DFT results

With a dielectric-dependent hybrid + spin-orbit coupling, we obtain for K0.5Ag0.5TaO3/BiScO3 on GdScO3(001) a valence band offset ΔE_v (positive if lower in BiScO3) of -0.480 eV, a calculated band gap of K0.5Ag0.5TaO3 of 3.583 eV and a calculated band gap of BiScO3 of 3.573 eV.
With r²SCAN, we obtain for CaAu2In2 (P21/m) an elastic constant C44 of 23.1 GPa, an elastic constant C55 of 14.3 GPa, an elastic constant C66 of 23.9 GPa, an elastic constant C15 of 1.4 GPa, an elastic constant C25 of 0.5 GPa and an elastic constant C35 of -4.4 GPa.
Calculations on Y3RhGa5 (P-62m) with r²SCAN yield a G-modulus of 63.5 GPa, a Young's modulus of elasticity of 155 GPa, a ν of 0.22, a density of 6.75 g/cm³, a hydrostatic bulk modulus of 93.2 GPa and a universal anisotropy index A^U of 0.23.
With r²SCAN, we obtain for Na3Li3In2F12 (Ia-3d) a formation energy per atom of -3.00 eV atom⁻¹.
Calculations on Sc3Ag4Si4 (Immm) with r²SCAN yield a Si–Si nearest-neighbor distance of 2.41 angstrom, a d_NN(Ag–Si) of 2.47 angstrom and a d_NN(Sc–Si) of 2.90 angstrom.
Calculations on Bi2CdO2Se2 (P42/nmc) with r²SCAN yield an average Bader volume per Bi atom of 19.3 Å³, an average Bader volume per Cd atom of 21.0 Å³, an average Bader volume per O atom of 12.4 Å³ and an average Bader volume per Se atom of 31.0 Å³.
With optB88-vdW+SOC, we obtain for CrPt3 (Pm-3m) (keeping the CrAu3 lattice) a near-Fermi-level density of states (DOS, window half-width ≈ 0.2 eV) of 1.544 states/eV per atom, a largest on-site spin moment of 3.061 μB and a maximum absolute local orbital moment of 0.191 μB. Measurements on unstrained CrPt3 (Pm-3m) find an ordered moment of 2.88 μB (for Cr, polarized neutron diffraction).
With r2SCAN+rVV10, we obtain for Sb4As3Se (Pm) an interband contribution to ε_2 at 0.5 eV of 80, an interband contribution to ε_2 at 0.75 eV of 71, an interband contribution to ε_2 at 1 eV of 61, an interband contribution to ε_2 at 1.25 eV of 58, an interband contribution to ε_2 at 1.5 eV of 57 and an interband contribution to ε_2 at 2 eV of 40.
Calculations on a-SiAsSe (atomic ratio Si:As:Se = 36:28:36) with r2SCAN+rVV10 (remark: a learned potential made the glass) yield a specific heat capacity in the harmonic approximation at 500 K of 0.401 kJ/(kg K) and a specific heat capacity in the harmonic approximation at 600 K of 0.406 kJ/(kg K).
Calculations on Ca5As4P4 (C2/m) with r²SCAN yield a formation energy per atom of -1.05 eV atom⁻¹.
Calculations on ZrPdZnAl (F-43m) with r²SCAN yield a reflection dip wavelength λ_dip of 510 nm and a R_min at the reflectivity dip of 41 %.
Calculations on C14H10N4 (P-1) with r2SCAN+D3(BJ) yield a formation energy per atom of 0.06 eV atom⁻¹.
Calculations on the neutral Ca vacancy in CaCrF5 (C2/c) (Ca-rich) with r2SCAN+U yield a variation of the total magnetic moment of 0.0 μB.
Calculations on Cd2Zn2TeS3 (Cm) with r2SCAN+D4 yield a formation energy per atom of -0.79 eV atom⁻¹.
With r²SCAN, we obtain for PtB (P-1) an electric field gradient (EFG) V_zz at boron nuclei of 0.84 ×10²¹ V/m², a B quadrupolar asymmetry parameter η_Q of 0.76, an unsigned quadrupole coupling constant (QCC) of B of 0.828 MHz and a highest nuclear quadrupole resonance frequency of boron of 0.452 MHz.
Calculations on Li2CaMg2Si2 (R-3m) with r²SCAN yield a mean Bader charge on lithium atoms of 0.84 e, a mean Bader charge on calcium atoms of 1.38 e, a mean Bader charge on magnesium atoms of 1.50 e and a mean Bader charge on silicon atoms of -3.03 e.
With HSE, we obtain for Na2Li2TiS4 (I-42m) a calculated bandgap energy of 3.74 eV.
With GGA-PBEsol, we obtain for the Ba2NiGe (11-20) surface (R3m) (8.5 Å thick film) a near-Fermi-level density of states (DOS, window half-width ≈ 0.2 eV) of 1.050 states/eV per atom.
Calculations on TlPuSn2Cl8 (P-1) with r2SCAN+rVV10 yield an average electron effective mass of 13.00 m_0.
Calculations on trigonal tellurium (P3121) with GW (G0W0@r2SCAN) yield a calculated smallest direct gap of 0.54 eV, a VBM quasiparticle weight Z of 0.74 and a quasiparticle weight at the conduction band minimum of 0.74. In experiments on it, the band gap is 0.33 eV (0 K).
Calculations on Cs2KInBr4 (P2/m) with GGA-PBEsol yield a mean atomic volume of 40.2 Å³/atom.
Calculations on niobium oxytrifluoride (Cmcm) (T/K = 300) with r2SCAN+rVV10 yield a phonon frequency below which 50% of the heat is carried for a grain size of 100 nm of 104 1/cm and a phonon frequency below which 90% of the heat is carried for a grain size of 100 nm of 443 1/cm.
With r2SCAN+rVV10, we obtain for K2USe3 (C2/m) a mean Bader charge on potassium atoms of 0.80 e, a mean Bader charge on uranium atoms of 1.98 e and a mean Bader charge on selenium atoms of -1.19 e.
With r²SCAN, we obtain for SrPd6In6 (Immm) an electric field gradient (EFG) V_zz at strontium nuclei of -2.67 ×10²¹ V/m², a Sr quadrupolar asymmetry parameter η_Q of 0.03, an unsigned quadrupole coupling constant (QCC) of Sr of 19.7 MHz and a highest nuclear quadrupole resonance frequency of strontium of 3.28 MHz.
Calculations on V3Cr5Ag2 (P4/nmm) with r²SCAN yield a density of 7.57 g/cm³, a decomposition energy (negative if stable) of 40 meV/atom, an E_coh per atom of 3.68 eV atom⁻¹ and a density of states at the Fermi energy of 0.56 per eV per atom.
With r²SCAN, we obtain for CaMg2MnS4 (I4/mmm) a mean Bader charge on calcium atoms of 1.48 e, a mean Bader charge on magnesium atoms of 1.71 e, a mean Bader charge on manganese atoms of 1.28 e and a mean Bader charge on sulfur atoms of -1.55 e.
Calculations on Zn2(SeO3)F2 (Pnma) with r²SCAN yield an E_hull of 0.0 meV/atom, an E_coh per atom of 3.71 eV atom⁻¹ and a density of 5.11 g/cm³.
With r²SCAN, we obtain for Cs3Ag(PO4)2 (C2/m) (remark: has imaginary modes; without LO-TO splitting) a highest-frequency Γ mode without LO–TO splitting of 1161 1/cm.
With rVV10, we obtain for cesium silver bismuth chloride double perovskite a mean atomic volume of 31.6 Å³/atom. Experiment gives it a volume of 31.43 Å³/atom (293 K, diffraction).
Calculations on Ni3Al4 (R-3m) with optB88-vdW yield a near-Fermi-level density of states (DOS, window half-width ≈ 0.2 eV) of 0.488 states/eV per atom.
With r²SCAN, we obtain for Zr2SnN (R-3m) a L* of 76, an a* of 0.00, a colour coordinate b* of 1 and a metric chroma C*_ab of 1.
With r2SCAN+rVV10, we obtain for ScSe3 (Cmcm) an electric field gradient (EFG) V_zz at scandium nuclei of 0.17 ×10²¹ V/m², a Sc quadrupolar asymmetry parameter η_Q of 0.11, an unsigned quadrupole coupling constant (QCC) of Sc of 0.922 MHz and a highest nuclear quadrupole resonance frequency of scandium of 0.197 MHz.